At the harmonic phonons (r2SCAN+rVV10, with PBEsol+U's Born charges) level, copper(II) metavanadate (CuV2O6) (P-1) shows a ratio of the lowest phonon gap's upper edge to its lower (1 if there is no gap) by r2SCAN of 1, a zero-point energy by r2SCAN of 75.4 meV per atom, a vibrational entropy at 298 K by r2SCAN of 159.3 J/(mol K) and a harmonic heat capacity at 298 K by r2SCAN of 162.0 J/(mol K). In the lab, it shows a heat capacity of 175.1 J/(mol K) (powder, 320 K, DSC).
At the r2SCAN+rVV10, harmonic level, HgCdTeSe (R3m) shows a ratio of the lowest phonon gap's upper edge to its lower (1 if there is no gap) by r2SCAN of 1, a zero-point energy by r2SCAN of 18.7 meV per atom and a vibrational entropy at 298 K by r2SCAN of 200.0 J/(mol K).
According to r2SCAN, harmonic, Ag2ZnPtO4 (P-31m) has a ratio of the lowest phonon gap's upper edge to its lower (1 if there is no gap) by r2SCAN of 1, a zero-point energy by r2SCAN of 58.0 meV per atom and a vibrational entropy at 298 K by r2SCAN of 195.2 J/(mol K).
At the r2SCAN, harmonic level, Gd5Au2Te (I4/mcm) shows a ratio of the lowest phonon gap's upper edge to its lower (1 if there is no gap) by r2SCAN of 1, a zero-point energy by r2SCAN of 14.7 meV per atom and a vibrational entropy at 298 K by r2SCAN of 406.4 J/(mol K).
According to r2SCAN, harmonic, Ba7In4HfTa4O24 (R3m) has a ratio of the lowest phonon gap's upper edge to its lower (1 if there is no gap) by r2SCAN of 1.09, a zero-point energy by r2SCAN of 53.6 meV per atom and a vibrational entropy at 298 K by r2SCAN of 1012 J/(mol K).
According to r2SCAN, harmonic, LaAu2Si2 (I4/mmm) (element: Au) has a ratio of the lowest phonon gap's upper edge to its lower (1 if there is no gap) by r2SCAN of 1.09, a zero-point energy by r2SCAN of 29.0 meV per atom, a vibrational entropy at 298 K by r2SCAN of 193.5 J/(mol K), a mean frequency of Au's vibrations by r2SCAN of 69 cm⁻¹, a mean force constant of Au by r2SCAN of 71 N/m and a root-mean-square displacement of Au along one axis at 0 K by r2SCAN of 0.0372 Å.
At the r2SCAN, harmonic level, CaCu4P2 (P2_1/c) shows a ratio of the lowest phonon gap's upper edge to its lower (1 if there is no gap) by r2SCAN of 1.09, a zero-point energy by r2SCAN of 33.2 meV per atom and a vibrational entropy at 298 K by r2SCAN of 231.0 J/(mol K).
According to r2SCAN, harmonic, rhombohedral lanthanum aluminium oxide (LaAlO3) has a ratio of the lowest phonon gap's upper edge to its lower (1 if there is no gap) by r2SCAN of 1.02, a zero-point energy by r2SCAN of 69.6 meV per atom and a vibrational entropy at 298 K by r2SCAN of 90.0 J/(mol K).
At the harmonic phonons (r2SCAN, with PBEsol+U's Born charges) level, MnTi2O6 (P4_2/mnm) shows a ratio of the lowest phonon gap's upper edge to its lower (1 if there is no gap) by r2SCAN of 1.08, a zero-point energy by r2SCAN of 73.7 meV per atom, a vibrational entropy at 298 K by r2SCAN of 143.1 J/(mol K) and a harmonic heat capacity at 298 K by r2SCAN of 163.8 J/(mol K).
At the r2SCAN, harmonic level, MnAuHg (I4mm) shows a ratio of the lowest phonon gap's upper edge to its lower (1 if there is no gap) by r2SCAN of 1.14, a zero-point energy by r2SCAN of 18.2 meV per atom and a vibrational entropy at 298 K by r2SCAN of 142.2 J/(mol K).
According to r2SCAN, harmonic, Ca2Al2Ge2Te (P3m1) has a ratio of the lowest phonon gap's upper edge to its lower (1 if there is no gap) by r2SCAN of 1, a zero-point energy by r2SCAN of 33.0 meV per atom and a vibrational entropy at 298 K by r2SCAN of 228.2 J/(mol K).
According to r2SCAN, harmonic, Sr29La2O32 (Cmmm) has a ratio of the lowest phonon gap's upper edge to its lower (1 if there is no gap) by r2SCAN of 1, a zero-point energy by r2SCAN of 41.6 meV per atom and a vibrational entropy at 298 K by r2SCAN of 1726 J/(mol K).
According to r2SCAN, harmonic, LiMnHfSe4 (Imma) has a ratio of the lowest phonon gap's upper edge to its lower (1 if there is no gap) by r2SCAN of 1.22, a zero-point energy by r2SCAN of 30.1 meV per atom and a vibrational entropy at 298 K by r2SCAN of 254.8 J/(mol K).
According to r2SCAN+rVV10, harmonic, RaAg2GeS4 (I222) (element: Ge) has a ratio of the lowest phonon gap's upper edge to its lower (1 if there is no gap) by r2SCAN of 1.28, a zero-point energy by r2SCAN of 31.7 meV per atom, a vibrational entropy at 298 K by r2SCAN of 305.6 J/(mol K), a mean frequency of Ge's vibrations by r2SCAN of 210 cm⁻¹, a mean force constant of Ge by r2SCAN of 259 N/m and a root-mean-square displacement of Ge along one axis at 0 K by r2SCAN of 0.0419 Å.
At the harmonic phonons (r2SCAN, with PBEsol+U's Born charges) level, Mn3O2F4 (P42/mnm) shows a ratio of the lowest phonon gap's upper edge to its lower (1 if there is no gap) by r2SCAN of 1.07, a zero-point energy by r2SCAN of 57.1 meV per atom, a vibrational entropy at 298 K by r2SCAN of 191.7 J/(mol K) and a harmonic heat capacity at 298 K by r2SCAN of 183.6 J/(mol K).
At the r2SCAN, harmonic level, SnGe5Si4 (I-4) shows a ratio of the lowest phonon gap's upper edge to its lower (1 if there is no gap) by r2SCAN of 1.42, a zero-point energy by r2SCAN of 44.6 meV per atom and a vibrational entropy at 298 K by r2SCAN of 271 J/(mol K).
According to r2SCAN, harmonic, La2Al7 (P-3m1) has a ratio of the lowest phonon gap's upper edge to its lower (1 if there is no gap) by r2SCAN of 1.02, a zero-point energy by r2SCAN of 36.4 meV per atom and a vibrational entropy at 298 K by r2SCAN of 268.2 J/(mol K).
At the r2SCAN, harmonic level, RuB (P-6m2) shows a ratio of the lowest phonon gap's upper edge to its lower (1 if there is no gap) by r2SCAN of 1.36, a zero-point energy by r2SCAN of 72.5 meV per atom and a vibrational entropy at 298 K by r2SCAN of 31.6 J/(mol K).
According to harmonic phonons (r2SCAN, with PBEsol's Born charges), Gd2Zr2O7 (Fd-3m) has a ratio of the lowest phonon gap's upper edge to its lower (1 if there is no gap) by r2SCAN of 1.05, a zero-point energy by r2SCAN of 58.9 meV per atom, a vibrational entropy at 298 K by r2SCAN of 253 J/(mol K) and a harmonic heat capacity at 298 K by r2SCAN of 220 J/(mol K).
According to r2SCAN, harmonic, TiV2O7 (C2) has a ratio of the lowest phonon gap's upper edge to its lower (1 if there is no gap) by r2SCAN of 1.13, a zero-point energy by r2SCAN of 75.5 meV per atom and a vibrational entropy at 298 K by r2SCAN of 189 J/(mol K).
According to r2SCAN, harmonic, strontium dioxide (SrO2) (P1) has a ratio of the lowest phonon gap's upper edge to its lower (1 if there is no gap) by r2SCAN of 1.28, a zero-point energy by r2SCAN of 54.1 meV per atom and a vibrational entropy at 298 K by r2SCAN of 77.4 J/(mol K). Measurements on SrO2 (I4/mmm) find a standard entropy of 59 J/(mol K) (298 K).
According to r2SCAN, harmonic, YNbGe (P4/nmm) has a ratio of the lowest phonon gap's upper edge to its lower (1 if there is no gap) by r2SCAN of 1, a zero-point energy by r2SCAN of 31.1 meV per atom and a vibrational entropy at 298 K by r2SCAN of 96.9 J/(mol K).
At the r2SCAN, harmonic level, pyrochlore Tl2Ru2O7 shows a ratio of the lowest phonon gap's upper edge to its lower (1 if there is no gap) by r2SCAN of 1.09, a zero-point energy by r2SCAN of 56.7 meV per atom and a vibrational entropy at 298 K by r2SCAN of 265 J/(mol K).
At the r2SCAN, harmonic level, Os5Ir2B7 (P-6m2) shows a ratio of the lowest phonon gap's upper edge to its lower (1 if there is no gap) by r2SCAN of 1.92, a zero-point energy by r2SCAN of 69.5 meV per atom and a vibrational entropy at 298 K by r2SCAN of 269 J/(mol K).